First-principles data

[GGA-PBE] 1T-PdTe2: volume = 26.0 A^3/atom; vs measured: volume = 23.90 Å³/atom (113 K, diffraction)
[r2SCAN meta-GGA] YIr3C in Pm-3m: volume = 14.7 A^3/atom
[GGA-PBE] cubic Sr2Si in #225: volume = 37.2 A^3/atom; vs measured: Sr2Si (Pnma): volume = 33.35 Å³/atom (diffraction)
[r2SCAN meta-GGA] Zn3PtPdK in #187: volume = 18.8 A^3/atom
[r2SCAN meta-GGA] Ru2LaC2 in #139: volume = 14.7 A^3/atom
[r2SCAN meta-GGA] BaRh3Pb2 in P6mm: volume = 22.3 A^3/atom
[r2SCAN+rVV10] AuInSnTe4 in I-4: volume = 34.0 A^3/atom
[r2SCAN+rVV10] GaNaRb2Sb2 in #72: volume = 34.1 A^3/atom
[r2SCAN meta-GGA] PmLuO3 in R3c: volume = 14.7 A^3/atom
[GGA-PBEsol] TiSiC2 in #160, under biaxial strain of +1.5% in the (0001) plane: volume = 11.8 A^3/atom
[r2SCAN meta-GGA] Au2Pd4YCa in #25: volume = 18.2 A^3/atom
[r2SCAN meta-GGA] 211 MAX phase AlV2C: volume = 11.8 A^3/atom
[GGA-PBE] C15 Mo2Zr: volume = 18.3 A^3/atom; vs measured: volume = 18.36 Å³/atom (diffraction)
[r2SCAN+U] α-CoV2O6 in C2/m: volume = 11.2 A^3/atom; vs measured: CoV2O6 (C2): volume = 11.12 Å³/atom (diffraction)
[r2SCAN meta-GGA] cubic BaSnO3 in Pm-3m: volume = 14.1 A^3/atom; vs measured: volume = 13.87 Å³/atom (diffraction)
[r2SCAN meta-GGA] LiScIrSn in F-43m: volume = 16.8 A^3/atom